At the a learned potential, at 300 K with vibrations, on a structure that the potential relaxed and DFT didn't level, NiO in Fm-3m, No. 225 shows a finite-temperature volume V at 300 K (MLIP, vibrations included) of 9.14 Å³ per atom. Experiment gives it a volume of 9.12 Å³/atom (diffraction).